Calculated properties

monoclinic AlPt6Y2(001) surface (C2/m), 18.0 Å thin film by PBEsol => electronic density of states near the Fermi level (within about 0.2 eV) 0.458 states/eV per atom
LuCo3Be2 (P6/mmm), (11-21) surface by PBEsol => work function Φ 4.22 eV
tetragonal Ag2BGaSe4 (I-4) by r2SCAN (remark: without LO-TO splitting) => highest Γ-point phonon frequency 536 1/cm
ScPtSi (P-62m) by r2SCAN => plasma energy ħω_p 3.54 eV, root-mean-square Fermi velocity 4.53 ×10⁵ m/s, ρ_0 × λ 18.5 ×10⁻¹⁶ Ω m², smallest intraband plasma frequency 2.88 eV, max. plasma freq. 4.58 eV, resistivity–mean free path product along the best axis 12.4 ×10⁻¹⁶ Ω m²
tetragonal As4Pd4Ti3 (I-42m) by r2SCAN => energy above the convex hull 80 meV atom⁻¹, E_coh 4.48 eV/atom, ρ 7.09 g/cm3
hexagonal AlFe3Sc2(10-10) surface (P6_3/mmc), 12.9 Å thin film by r2SCAN => magnetic moment 0.91 μ_B/atom
monoclinic BaCl5Gd (C2/c) by r²SCAN+rVV10 => elastic modulus c44 14.2 GPa, elastic modulus c55 29.3 GPa, elastic modulus c66 14.9 GPa, elastic modulus c15 4.4 GPa, elastic modulus c25 6.1 GPa, elastic modulus c35 1.2 GPa
La3RuSn (Pm-3m), at 4 GPa by r2SCAN => cell parameter a 5.321 angstrom, ρ 7.015 g/cm3, average nearest-neighbor distance ⟨d_NN⟩ 2.881 angstrom, shortest Ru–X distance (X in the first shell) 2.661 angstrom, distance from ruthenium to the furthest atom in its first coordination sphere 2.661 angstrom, volumetric strain -5.993 %
AlSF (P-1) by r²SCAN+D3(BJ) => modulus of rigidity (Hill average) 19.18 GPa, polycrystalline Young's modulus (Hill) 47.97 GPa, Poisson's ratio from the Hill-averaged bulk and shear moduli 0.251
Li4(OH)3Br (P21/m) by r2SCAN => hole effective mass at 14 degrees from the direction perpendicular to the bc plane 8.6 mₑ, m_h* (∥ b) 9.5 mₑ, hole effective mass at 14° from the c axis 9.5 mₑ
hexagonal WB2(10-12) contact on tetragonal ScVO4(110) by r²SCAN+rVV10 with HSE06 band edges (remark: this method failed a lab check: a barrier's change between two metals on one substrate) => n-type Schottky barrier height 0.38 eV, p-type Schottky barrier height 3.76 eV
Sc2VFe5B2 (P4/mbm) by r2SCAN => atomic volume 11.9 Å3/atom
orthorhombic IrLaNi (Imma) by r2SCAN => density of states at the Fermi level 0.67 per eV per atom
1T-Li2NiO2 by r²SCAN+U => modulus of rigidity 83.5 GPa, Young modulus 206 GPa
Ni0.25Zn0.75TiO3 (R-3), substitutionally disordered alloy by HSE06 => calculated band gap 4.41 eV
tetragonal CaIn5Pd (P4/mmm), neutral Ca vacancy, 28-atom supercell, elemental reference states by PBEsol (remark: doubtful) => E_form 2.06 eV
tetragonal Ni3TiZn2 (P4/mmm) by r2SCAN => modulus of rigidity 61.1 GPa, Young modulus 164 GPa, Poisson's ratio (μ) 0.34, ρ 8.11 g/cm3, incompressibility K 169 GPa, universal anisotropy 2.3
monoclinic Mg2PSb3Si2 (C2) by HSE06 => calculated band gap 1.39 eV
monoclinic AsP2Ru3Ti3 (Cm) by r²SCAN+rVV10 (remark: the magnetic order is undecided) => magnetic moment 0.00 μ_B/atom
La2EuGe2S8 (Cc) by r²SCAN+rVV10 => average Bader charge of La 1.98 e, average Bader charge of Eu 1.56 e, average Bader charge of Ge 1.39 e, average Bader charge of S -1.04 e
orthorhombic AsGePZn(011) surface (I2_12_12_1) by r2SCAN => surface energy per unit area 0.83 J/m^2
hexagonal La6PdTe2 (P-62m) by r²SCAN+rVV10 => ρλ product along the least favorable axis 67.3 ×10⁻¹⁶ Ω m², spin polarization of the current -3 %
1T-platinum disulfide by revTPSS (remark: it relaxed far from the starting structure) => atomic volume 25.2 Å3/atom; vs observed: volume = 18.26 Å³/atom (diffraction)
monoclinic BiCs3F6 (P2_1/c) by r2SCAN => m_e* 2.20 mₑ
cascandite (CaHO9ScSi3) by r2SCAN => effective mass of holes in a direction inclined at 9° to [1−1−1] 4.3 mₑ, effective mass of holes in a direction inclined at 10° to [111] 7.8 mₑ, effective mass of holes in a direction inclined at 9° to [01−1] 18 mₑ
tetragonal Ta2Ti (I4/mmm) by r2SCAN => lowest zone-center optical phonon frequency (negative if imaginary) 128.5 1/cm
monoclinic Mg3SeTe2 (Cc), Al incorporated on the Mg sublattice, Wyckoff position 4a at (0.01, 0.24, 0.52), chemical potentials most favourable to the defect by r²SCAN+rVV10 with HSE06 band edges => E_form at the VBM (q = +1) -1.56 eV, E_form at the VBM (q = -1) 4.13 eV
trigonal F6KNaTh (P-3) by r2SCAN => valence-band hole effective mass within the ab plane 16 mₑ, hole mass parallel to the c-axis 11 mₑ
rhombohedral barium hexafluorohafnate (R-3m) by r2SCAN => bulk modulus B_0 56 GPa
monoclinic Ba3LaTe6Y2 (C2/m) by r²SCAN+rVV10 => elastic modulus c44 41.6 GPa, elastic modulus c55 41.3 GPa, elastic modulus c66 27.6 GPa, elastic modulus c15 -18.8 GPa, elastic modulus c25 19.0 GPa, elastic modulus c35 0.2 GPa
tetragonal Be7GeMg8Te16 (I-4) by HSEsol => atomic volume 27.8 Å3/atom
tetragonal aluminum selenide (I4_1md) by r²SCAN+rVV10 => ρ 3.55 g/cm3, E_coh 4.09 eV/atom; vs observed: Al2Se3 (phase not stated): cohesive energy = 3.93 eV per atom (heats of formation); Al2Se3 (wurtzite, P63mc): density = 3.9 g/cm³